At the LDA level, Br1 Ir1 Te1 (space group P3m1) shows a volume of 23.9 Å3/atom.
At the r2SCAN level, the Zr-Cu compound ZrCu<sub>8</sub> (space group I4/mmm) shows a volume of 12.8 Å3/atom.
According to rev-vdW-DF2, In4 Se3 Te2 (space group P-3m1) has a volume of 27.5 Å3/atom.
At the optB86b-vdW level, the Zr-In-Ga compound ZrIn<sub>2</sub>Ga (space group P4/mmm) shows a volume of 20.6 Å3/atom.
At the r2SCAN level, the sodium protactinium tantalum nitride Na<sub>3</sub>Pa<sub>2</sub>TaN<sub>6</sub> (space group C2/m) shows a volume of 14.3 Å3/atom.
According to vdW-DF2, the strontium zirconium nitride SrZrN<sub>2</sub> (space group R-3m) has a volume of 15.5 Å3/atom.
At the r2SCAN level, the Pd-Sn compound PdSn<sub>3</sub> (space group Pmmn) shows a volume of 23.4 Å3/atom. In experiments on PdSn3 (Cmce), the volume is 22.60 Å³/atom (diffraction).
At the r2SCAN level, ScHfTaO6 (space group P42nm) shows a volume of 12.1 Å3/atom.
According to r2SCAN, the barium bismuth indium oxide Ba<sub>2</sub>BiInO<sub>6</sub> (space group Pn-3) has a volume of 15.2 Å3/atom.
According to r2SCAN, the scandium titanium antimonide ScTiSb (space group P4/nmm) has a volume of 21.0 Å3/atom.
According to MEAM (force field), Pt2Mo-type VNi<sub>2</sub> (space group Immm) (ε_[001] = +2%, uniaxial) (remark: doubtful: it relaxed to a cell whose proportions differ from the given one's by over 8%) has a volume of 12.2 Å3/atom. In experiments on unstrained VNi2 (Immm), the volume is 11.57 Å³/atom (diffraction).
According to rev-vdW-DF2, the yttrium scandium aluminum oxide Y<sub>3</sub>Sc<sub>2</sub>Al<sub>3</sub>O<sub>12</sub> (space group Ia-3d) has a volume of 11.8 Å3/atom. Experiment gives it a volume of 11.55 Å³/atom (diffraction).
According to r2SCAN, Ca2FeCuO4 (space group C2/m) (at 4.5 GPa) has a volume of 12.2 Å3/atom.
At the vdW-DF-cx level, the Sr-Mg-Sn compound SrMg<sub>2</sub>Sn<sub>2</sub> (space group I4/mmm) (ε_[110] = +1.2%, uniaxial) shows a volume of 28.3 Å3/atom.
At the r2SCAN level, the lanthanum antimonide LaSb (space group P6<sub>3</sub>/mmc) shows a volume of 43.4 Å3/atom. As measured, LaSb (Fm-3m) has a volume of 33.93 Å³/atom (diffraction).
According to r2SCAN, ordered Cs<sub>0.5</sub>Rb<sub>0.5</sub>CuS<sub>0.5</sub>Se<sub>0.5</sub> (space group Cm) (2/2 SL) has a volume of 33.4 Å3/atom.
At the r2SCAN level, the Mg-Zr-In compound MgZrIn<sub>2</sub> (space group P4/mmm) shows a volume of 21.4 Å3/atom.
According to r²SCAN+rVV10, the Ba-La-Zn compound Ba<sub>2</sub>La<sub>2</sub>Zn<sub>13</sub> (space group I4/mmm) has a volume of 21.6 Å3/atom.
According to r2SCAN, Ag5Au4Sn (space group C2/m) has a volume of 18.0 Å3/atom.
According to r2SCAN, Sc4RhAg3 (space group P4/mmm) has a volume of 19.0 Å3/atom.
At the MACE-MPA-0 (machine-learned potential) level, the lithium cadmium indium selenide LiCdInSe<sub>3</sub> (space group Cm) (-1.2% (001) biaxial strain) shows a volume of 27.6 Å3/atom.
At the r2SCAN level, ordered BaFe<sub>2</sub>As<sub>0.5</sub>P<sub>1.5</sub> (space group Amm2) shows a volume of 19.9 Å3/atom.
According to r2SCAN, the lithium thallium fluoride LiTl<sub>3</sub>F<sub>6</sub> (space group Fm-3m) has a volume of 15.3 Å3/atom.
According to r2SCAN, the Nb-Co-Ni compound NbCo<sub>2</sub>Ni (space group P4/mmm) has a volume of 11.9 Å3/atom.
At the r2SCAN level, the calcium gold gallium germanide Ca<sub>3</sub>AuGa<sub>3</sub>Ge<sub>2</sub> (space group P-62m) shows a volume of 20.7 Å3/atom.
At the r2SCAN level, the scandium hafnium nitride ScHf<sub>3</sub>N<sub>4</sub> (space group Cmmm) shows a volume of 11.5 Å3/atom.
At the EAM (force field) level, the Co-Pd compound Co<sub>7</sub>Pd (space group Imm2) shows a volume of 11.7 Å3/atom.
At the r²SCAN+U level, the manganese rhenium oxide Mn<sub>3</sub>ReO<sub>6</sub> (space group P1) shows a volume of 11.0 Å3/atom.
At the LDA level, antifluorite Ca<sub>2</sub>Si shows a volume of 28.6 Å3/atom.
According to r2SCAN, Cl1 Cu1 Dy1 O6 Te2 (space group P2<sub>1</sub>/c) has a volume of 16.5 Å3/atom. Measurements on it find a volume of 16.48 Å³/atom (293 K, diffraction).
At the r2SCAN level, C1 Ge1 Sn2 (space group P3m1) shows a volume of 22.0 Å3/atom.
At the r2SCAN level, H1 O1 Y1 (space group R-3m) shows a volume of 12.6 Å3/atom.